Simulation summary

With PBEsol, we obtain for GaBP2 [P3m1] (at 3 GPa) a min. optical phonon freq. at Γ (imag. as negative) of 109.4 1/cm, a direction-averaged lattice contribution to the thermal conductivity at 300 K of 58.58 W/mK, a phonon thermal conductivity perpendicular to the c-axis at 300 K of 65.54 W/mK, a κL along the c axis at 300 K of 44.64 W/mK and a mean phonon thermal conductivity κph at 300 K, excluding phonon-isotope scattering of 61.67 W/mK.
Calculations on SnRbS₂ [R-3m, no. 166] with r2SCAN yield a density of 4.11 g/cm³, an energy relative to the most stable decomposition products of 160 meV/atom, a cohesion energy of 3.27 eV atom⁻¹ and an electronic DOS g(EF) of 0.91 per eV per atom.
Calculations on BiCl3 [P63/m] with LDA yield an absorption length at 30.4 nm (TDDFT) of 64.1 nm, an absorption length at 58.4 nm (TDDFT) of 13.7 nm, a reflectance at a wavelength of 30.4 nm from time-dependent density functional theory of 0.18 %, a reflectance at a wavelength of 58.4 nm from time-dependent density functional theory of 6.6 % and an α⁻¹(30.4 nm)/α⁻¹(58.4 nm) of 4.7.
Calculations on Pb2OSe [Pmmn] with r²SCAN+rVV10, averaged at 300 K yield an avg. mh* of 0.24 mₑ.
Calculations on MnMoO₄·H₂O [C2/c, no. 15] with r²SCAN+U+rVV10 yield a density of 3.52 g/cm³ and an energy relative to the most stable decomposition products of 40 meV/atom.
With r2SCAN, we obtain for YVO4 [I41/amd] a density of 4.24 g/cm³, an energy relative to the most stable decomposition products of -200 meV/atom and a cohesion energy of 6.65 eV atom⁻¹. Measurements on it find a density of 4.23 g/cm³ (single crystal, 300 K).
With r2SCAN, we obtain for La2RuRhGe2 [P-4m2] a density of 7.87 g/cm³, an energy relative to the most stable decomposition products of 14 meV/atom, a cohesion energy of 5.42 eV atom⁻¹ and an electronic DOS g(EF) of 0.53 per eV per atom.
With r²SCAN+rVV10, we obtain for PbTl₂SiTe₄ [I-42m, no. 121] a lowest optic-mode frequency ω_opt,min of 11 1/cm and a top of the phonon spectrum at Γ with the LO–TO correction applied of 337 1/cm.
With r²SCAN+rVV10, we obtain for lithium aluminum chloride [P2₁/c, no. 14] a V/N of 23.2 Å³ per atom. As measured, it has a volume of 24.63 Å³/atom (diffraction).
With HSE06@PBE, we obtain for calcium dichloride [Fm-3m, no. 225] a theoretical E_gap of 6.39 eV. In the lab, CaCl2 (Pnnm) shows a band gap of 10.5 eV (single crystal, XPS and quantum yield).
With HSE06, we obtain for ferrous carbonate [C2/c, no. 15] a band gap narrowing due to parallel spin alignment (HSE06) of 0.05 eV and a FM-state bandgap (HSE06) of 3.66 eV.
Calculations on SnCa₃Se₄ [I4₁32, no. 214] with r2SCAN yield a magnetization M of 0.00 Bohr magnetons per atom.
Calculations on B1 calcium sulphide with PBEsol yield a V/N of 22.4 Å³ per atom. As measured, it has a volume of 23.03 Å³/atom (diffraction).
Calculations on SnPbSe₂ [R-3m, no. 166] with PBEsol yield a min. optical phonon freq. at Γ (imag. as negative) of 44.42 1/cm.
Calculations on Ti₂ZrC₃ [P-3m1, no. 164] with PBE yield a D(E) averaged from about 0.2 eV below to about 0.2 eV above EF of 0.152 states/eV per atom.
Calculations on ordered Hg₀.₇₅Zn₀.₂₅Te [I-42m, no. 121] with r²SCAN+rVV10 yield a V/N of 29.1 Å³ per atom.
Calculations on AsN₃S₂₀Cl₄ [Pm, no. 6] with r²SCAN+D4 yield a magnetization M of 0.00 Bohr magnetons per atom.
With HSE06, we obtain for TeSe₂ [C2, no. 5] a theoretical direct gap Eg^dir of 1.63 eV.
With PBE, we obtain for LaCoGe [I41md] a compression modulus of 91 GPa.
With r2SCAN, we obtain for TlBiO2 [P21/m] a theoretical E_gap of 1.90 eV.
Calculations on GaTi₄N₂H [P3m1, no. 156] with anisotropic Eliashberg theory in PBEsol yield a Tc obtained by solving the anisotropic Eliashberg equations of 0.0 K.
With r2SCAN, we obtain for Fe₈N₇ [R3m, no. 160] a theoretical E_gap of 0.00 eV.
Calculations on NbHfTe [P4/nmm, no. 129] with PBE yield a ΔEf of -0.46 eV atom⁻¹.
Calculations on ordered Hf₀.₅Ti₀.₂₅Zr₀.₂₅N [I-4m2, no. 119] with RPBE yield a ΔEf of -1.54 eV atom⁻¹.
Calculations on TlCaF3 [Pm-3m] with HSE06 yield a theoretical direct gap Eg^dir of 5.79 eV, a theoretical Eg (with SOC) of 5.56 eV, a density of 5.55 g/cm³ and an energy relative to the most stable decomposition products of 27 meV/atom.
Calculations on Mn₂PrAs₃O₁₂ [P3, no. 143] with r2SCAN (remark: 4f moments left out; the magnetic order is undecided) yield a magnetization M of 0.00 Bohr magnetons per atom.
With r²SCAN+rVV10, we obtain for RhMg₂BaH₈ [Pmmm, no. 47] a theoretical E_gap of 0.00 eV.
Calculations on TiGe2O6 [P42/mnm] with r2SCAN yield a shear modulus of elasticity of 137.1 GPa and a Young's modulus E of 347 GPa.
With PW91, we obtain for PbCdSe2 [R-3m] an orientationally averaged effective hole mass (harmonic average) of 0.426 mₑ.
Calculations on KCaN₉ [R-3m, no. 166] with an estimate of Eu²⁺'s light (r²SCAN+U ΔSCF and a learned potential's force constants) yield an estimated Eu²⁺ Stokes shift of 0.61 eV and an estimated Eu²⁺ emission bandwidth at 300 K of 323 meV.
With RPBE, we obtain for CuIrNb₂ [Pmm2, no. 25] (remark: doubtful: it includes the strain energy of another functional's geometry) a ΔEf of -0.23 eV atom⁻¹.
Calculations on EuIr3B2 [P6/mmm] with r2SCAN yield a maximum local magnetic moment of 6.69 μ_B, a magnetization of 0.97 T, a spin polarization ratio at the Fermi energy (absolute value) of 67 % and a ferromagnetic stabilization energy relative to the lowest competing magnetic order of 9 meV per magnetic atom.